Crystal & Symmetry & Case & Method & Remark & Result & lab value \\
\hline
LaSeF & P-6m2 & - & DFT (r2SCAN) & - & S_298.15 99.78 J/(mol K) & - \\
V4ZnAsN2 & P-6m2 & - & DFT (r2SCAN) & - & E_hull 141 meV per atom; cohesive energy 4.85 eV atom⁻¹; density of states at the Fermi level 0.55 per eV per atom; Sommerfeld parameter γ from the bare DOS at EF 10.32 mJ/(mol K²); calculated density 6.60 g/cm^3 & - \\
F5 Ga1 Ni1 & C2221, no. 20 & - & PET-OMat, harmonic, on a structure that the potential relaxed and DFT didn't & - & edge ratio ν_high/ν_low of the lowest-lying vibrational band gap predicted by an ML potential (1 for a gapless spectrum) 1; ZPE (MLIP) 53.0 meV per atom; vibrational contribution to the entropy at T = 298 K (ML potential) 156.8 J/(mol K) & - \\
Mg7ScRh2Ag6 & I4mm & - & PBEsol+DMFT & - & Sommerfeld constant 13.07 mJ/(mol K²) & - \\
ScRuRhGa & F-43m & - & PBEsol+DMFT & - & Sommerfeld constant 6.628 mJ/(mol K²) & - \\
Sc5 Zn6 Zr1 & Cmmm, no. 65 & - & DFT (r2SCAN) & - & E_hull 9 meV per atom; cohesive energy 3.27 eV atom⁻¹; density of states at the Fermi level 0.67 per eV per atom; Sommerfeld parameter γ from the bare DOS at EF 19.0 mJ/(mol K²); calculated density 5.31 g/cm^3 & - \\
Y9Al3O2 & P-3m1 & - & DFT (r2SCAN) & - & E_hull 49 meV per atom; cohesive energy 4.91 eV atom⁻¹; density of states at the Fermi level 0.62 per eV per atom; Sommerfeld parameter γ from the bare DOS at EF 20.4 mJ/(mol K²); calculated density 4.67 g/cm^3 & - \\
Bi1 Hf1 Nb1 & C2/m, no. 12 & - & DFT (r2SCAN) & - & E_hull 64 meV per atom; cohesive energy 5.13 eV atom⁻¹; density of states at the Fermi level 0.70 per eV per atom; Sommerfeld parameter γ from the bare DOS at EF 4.95 mJ/(mol K²); calculated density 11.28 g/cm^3; formation energy E_f calculated with spin–orbit coupling (SOC) -0.078 eV atom⁻¹ & - \\
Ag3 F7 Ti1 & R3m, no. 160 & - & DFT (r2SCAN) & - & isochoric heat capacity CV at T = 50 K 74 J/(mol K); isochoric heat capacity CV at T = 100 K 138 J/(mol K); isochoric heat capacity CV at T = 200 K 209 J/(mol K); isochoric heat capacity CV at T = 298 K 240 J/(mol K); isochoric heat capacity CV at T = 600 K 264 J/(mol K); isochoric heat capacity CV at T = 1000 K 271 J/(mol K) & - \\
amorphous silicon oxynitride (SiO0.364N1.091) & - & - & r²SCAN+rVV10 & a learned potential made the glass & vibrational contribution to the entropy at 300 K 1.26 k_B per atom; ZPVE 111 meV per atom & - \\
As2 Hf6 V1 & P-62m, no. 189 & (10-10) face, film 12.7 angstroms in thickness & PBEsol+DMFT & - & Sommerfeld constant 23.877 mJ/(mol K²) & - \\
Al1 Ca1 Co1 Sr1 & Cm, no. 8 & - & PBEsol+DMFT & - & Sommerfeld constant 9.992 mJ/(mol K²) & - \\
Ag & P63/mmc, no. 194 & - & a learned potential, harmonic, at constant volume, on a structure that the potential relaxed and DFT didn't & - & MLIP harmonic CV(298 K) 24.3 J/(mol K) & Ag (Fm-3m): heat capacity 25.9 J/(mol K) (293 K, approximate) \\
Sm3Ga5O12 garnet & - & - & DFT (r2SCAN) & - & phonon entropy Sph(50 K) 20 J/(mol K); phonon entropy Sph(100 K) 86 J/(mol K); phonon entropy Sph(200 K) 242 J/(mol K); phonon entropy Sph(298 K) 380 J/(mol K); phonon entropy Sph(600 K) 682 J/(mol K); phonon entropy Sph(1000 K) 924 J/(mol K) & - \\
Cu6Sn5 (Cu → Zn substitution at 2 of 12 Cu sites) & - & - & DFT (r2SCAN) & - & relative formation volume ΔVf/V_elements -4.74 %; heat of formation -0.0251 eV/atom; energy above the convex hull of competing phases 0.034 eV/atom & - \\
LaYPt2 & Amm2 & - & DFT (r2SCAN) & - & E_hull 21 meV per atom; cohesive energy 6.14 eV atom⁻¹; density of states at the Fermi level 0.64 per eV per atom; Sommerfeld parameter γ from the bare DOS at EF 6.00 mJ/(mol K²); calculated density 10.83 g/cm^3; formation energy E_f calculated with spin–orbit coupling (SOC) -1.255 eV atom⁻¹ & - \\
HfNb3C4 & Pm-3m & - & PBEsol, harmonic & - & top-to-bottom frequency ratio of the lowest-lying gap in the PBEsol phonon spectrum (1 when there is no gap) 2.11; ZPE (PBEsol) 71.0 meV per atom; harmonic lattice entropy at 298 K from PBEsol phonons 144.0 J/(mol K) & - \\
Pd2 Sb1 Sc1 & Fm-3m, no. 225 & - & DFT (r2SCAN) & - & E_hull 105 meV per atom; cohesive energy 4.54 eV atom⁻¹; density of states at the Fermi level 0.32 per eV per atom; Sommerfeld parameter γ from the bare DOS at EF 3.04 mJ/(mol K²); calculated density 8.90 g/cm^3; formation energy E_f calculated with spin–orbit coupling (SOC) -0.841 eV atom⁻¹ & - \\
La2CuPuS5 & Cmc21 & - & DFT (r2SCAN) & - & E_hull 16 meV per atom; cohesive energy 5.35 eV atom⁻¹; density of states at the Fermi level 0.04 per eV per atom; Sommerfeld parameter γ from the bare DOS at EF 0.72 mJ/(mol K²); calculated density 6.11 g/cm^3; formation energy E_f calculated with spin–orbit coupling (SOC) -2.038 eV atom⁻¹ & - \\
ZrSiC2 & P63mc & - & DFT (r2SCAN) & - & S_298.15 61.84 J/(mol K) & - \\
Hf2ZrSb & Cmcm & - & DFT (r2SCAN) & - & E_hull 8 meV per atom; cohesive energy 5.73 eV atom⁻¹; density of states at the Fermi level 0.78 per eV per atom; Sommerfeld parameter γ from the bare DOS at EF 7.36 mJ/(mol K²); calculated density 10.5 g/cm^3; formation energy E_f calculated with spin–orbit coupling (SOC) -0.490 eV atom⁻¹ & - \\
SrCuZnGe2 & I-4m2 & - & DFT (r2SCAN) & - & E_hull 0.0 meV per atom; cohesive energy 3.41 eV atom⁻¹; density of states at the Fermi level 0.22 per eV per atom; Sommerfeld parameter γ from the bare DOS at EF 2.55 mJ/(mol K²); calculated density 6.27 g/cm^3 & - \\
In3 Mg1 Sr2 & Cm, no. 8 & - & DFT (r2SCAN) & - & E_hull 7 meV per atom; cohesive energy 2.60 eV atom⁻¹; density of states at the Fermi level 0.36 per eV per atom; Sommerfeld parameter γ from the bare DOS at EF 5.04 mJ/(mol K²); calculated density 5.00 g/cm^3 & - \\
pyrite-type OsO2 & - & - & DFT (r2SCAN) & - & E_hull 76 meV per atom; cohesive energy 5.57 eV atom⁻¹; density of states at the Fermi level 0.43 per eV per atom; Sommerfeld parameter γ from the bare DOS at EF 3.03 mJ/(mol K²); calculated density 12.71 g/cm^3; formation energy E_f calculated with spin–orbit coupling (SOC) -0.995 eV atom⁻¹ & OsO2 (P42/mnm): cohesive energy 5.47 eV per atom (heats of formation), Sommerfeld coefficient 6.09 mJ/(mol K²) (roughly, from the heat capacity), formation enthalpy -70.4 kcal/mol (298 K); OsO2 (tetragonal, P42/mnm): density 11.37 g/cm³ (294 K) \\
Bi3 Ir1 O7 & Cmcm, no. 63 & - & DFT (r2SCAN) & - & E_hull 32 meV per atom; cohesive energy 4.22 eV atom⁻¹; density of states at the Fermi level 0.26 per eV per atom; Sommerfeld parameter γ from the bare DOS at EF 6.7 mJ/(mol K²); calculated density 10.03 g/cm^3; formation energy E_f calculated with spin–orbit coupling (SOC) -1.019 eV atom⁻¹ & - \\
Rh3InSnSe2 & R-3m & - & DFT (r2SCAN) & - & isochoric heat capacity CV at T = 50 K 66.5 J/(mol K); isochoric heat capacity CV at T = 100 K 121.1 J/(mol K); isochoric heat capacity CV at T = 200 K 156.1 J/(mol K); isochoric heat capacity CV at T = 298 K 165.9 J/(mol K); isochoric heat capacity CV at T = 600 K 172.2 J/(mol K); isochoric heat capacity CV at T = 1000 K 173.6 J/(mol K) & - \\
Al2 Dy2 Ni1 O11 Sr4 & Immm, no. 71 & - & first-order quasi-harmonic phonons in HSE06 (with r²SCAN's k-mesh correction) & - & orientationally averaged CLTE at T = 300 K calculated with HSE06 12.0 ppm/°C; HSE06 average coefficient of linear thermal expansion between 300 and 1000 K 13.4 ppm/°C; HSE06 Grüneisen parameter γ at 300 K 1.95; (∂P/∂T)_V at 300 K (HSE06) 5.13 MPa/K; HSE06-calculated bulk modulus in the Reuss approximation at T = 300 K 138.4 GPa; isobaric molar heat capacity at 300 K using the HSE06 hybrid functional 406 J/(mol K) & - \\
Al5 As6 Ga1 & Pmm2, no. 25 & - & DFT (r2SCAN) & - & lowest optical-branch frequency at the BZ center (negative for an imaginary mode) 59.53 cm⁻¹; average linear CTE at 300 K 4.409 ppm/°C; Grüneisen parameter at 300 K 0.624; Cp at 300 K 266.3 J/(mol K); S_298.15 332.9 J/(mol K) & - \\
Fe6Ga & R-3m & - & r²SCAN, quasi-harmonic to first order, at constant pressure, with the electrons' part, if any & - & r2SCAN isobaric heat capacity at 300 K 165.2 J/(mol K) & - \\
Ba2SrCu2 & P4/mbm & - & DFT (r2SCAN) & - & E_hull 96 meV per atom; cohesive energy 2.68 eV atom⁻¹; density of states at the Fermi level 0.51 per eV per atom; Sommerfeld parameter γ from the bare DOS at EF 6.05 mJ/(mol K²); calculated density 4.58 g/cm^3 & - \\
H3 K1 Rb2 & Immm, no. 71 & - & r²SCAN+rVV10 & - & isochoric heat capacity CV at T = 50 K 51.6 J/(mol K); isochoric heat capacity CV at T = 100 K 69.0 J/(mol K); isochoric heat capacity CV at T = 200 K 93.6 J/(mol K); isochoric heat capacity CV at T = 298 K 114.0 J/(mol K); isochoric heat capacity CV at T = 600 K 138.0 J/(mol K); isochoric heat capacity CV at T = 1000 K 145.2 J/(mol K) & - \\
Pu2BrCl4 & R-3m & - & r²SCAN+U & - & E_hull 51 meV per atom; density of states at the Fermi level 1.18 per eV per atom; Sommerfeld parameter γ from the bare DOS at EF 19.46 mJ/(mol K²); calculated density 5.67 g/cm^3; DOS at EF with SOC 1.10 per eV per atom & - \\